Calculated properties

CsPN2 (space group C2/c) / DFT-r2SCAN / volume per atom: 19.8 Å^3/atom
Ba3Sn2P4 (space group P21/c) / r2SCAN+rVV10 / volume per atom: 30.8 Å^3/atom; vs experiment: volume = 30.63 Å³/atom (diffraction)
TaOF2 (space group P4/mmm, #123) / MS0 / volume per atom: 15.9 Å^3/atom
Hf3Cr2In3 (space group Immm, #71) / DFT-r2SCAN (remark: not the ground state) / volume per atom: 19.8 Å^3/atom
Ba6Pt2CuBr3 (space group C2/m, #12) / r2SCAN+rVV10 / volume per atom: 35.8 Å^3/atom
K4Ge(P2S6)2 (space group C2/c, #15) / DFT-PBEsol / volume per atom: 25.7 Å^3/atom; vs experiment: volume = 25.91 Å³/atom (293 K, diffraction)
Cs2Ba2USe6 (space group C2/m, #12) / r2SCAN+rVV10 / volume per atom: 39.8 Å^3/atom
Ag2Cd2InGa (space group Pm) / DFT-HSE06 (remark: doubtful: it relaxed to a cell whose proportions differ from the given one's by over 8%) / volume per atom: 20.4 Å^3/atom